First-principles data

formula, symmetry, lab value, theory, volume [Å³ per atom]
NbO2F, No. 152, -, r2SCAN meta-GGA, 15.1
GaAl2PN2, No. 156, -, DFT-LDA, 13.3
Sc3Mg, Pm-3m, -, r2SCAN meta-GGA, 24.5
Ni3Sn2P2, R-3m, -, PET-MAD-S 1.6 (machine-learned potential), 15.6
TiNi4Te, No. 216, -, r2SCAN meta-GGA, 13.0
Zr2GaN, No. 194, -, r2SCAN meta-GGA, 16.1
KLiSi2O5, No. 4, "volume = 12.99 Å³/atom (150 K, diffraction)", r2SCAN+rVV10, 12.8
MoSi2-type Zr2Pd, No. 139, volume = 19.87 Å³/atom (diffraction), DFT (PBE), 20.2
V3O2, P4/nmm, -, r2SCAN meta-GGA, 10.4
half-Heusler TiPtSb, -, -, r2SCAN+rVV10, 20.0
TlCr5Te8, C2/m, -, DFT (PBE), 26.8
SiB2O5, No. 4, -, DFT (PBE), 10.0
Na7NbSiSe8, No. 81, -, r2SCAN meta-GGA, 26.4
Sb2SeS2, No. 4, -, r2SCAN meta-GGA, 30.8
CsTaO(OH)4, No. 44, -, r2SCAN meta-GGA, 11.4
Li3AlAs2, No. 72, -, r2SCAN meta-GGA, 17.8
rock-salt BaO, Fm-3m, -, PET-OMAD-S (machine-learned potential), 20.9
SiN, No. 194, -, r2SCAN+rVV10, 11.6
Ru, No. 225, Ru (P63/mmc): volume = 13.57 Å³/atom (diffraction), DFT (PBE), 13.8
Ag2PbBr4, No. 12, -, r2SCAN meta-GGA, 29.6
BaBr2F, No. 64, -, r2SCAN+rVV10, 27.5
RaCuSF, No. 129, -, r2SCAN+rVV10, 19.9
GaAl2P3, P3m1, -, DFT (PBEsol), 20.4
ZrVC2, R-3m, -, DFT (PBE), 10.9